DFT results

Compound & expt. & Functional & Coefficient of linear expansion at room temperature averaged over the three principal axes [ppm/K] & Grüneisen constant γ at room temperature & Heat capacity Cp at room temperature [J/(mol K)] & Entropy at 298.15 K [J/(mol K)] \\
\hline
B1 RbCl & linear thermal expansion coefficient 36 10⁻⁶/K (293 K), Grüneisen parameter 0 (NaCl structure, low-temperature limit (T to 0 K)), heat capacity 52.4 J/(mol K) (298.15 K, evaluated compilation), standard entropy 96 J/(mol K) (cubic, 298 K) & DFT (LDA) & 28.65 & 1.510 & 50.68 & 90.28 \\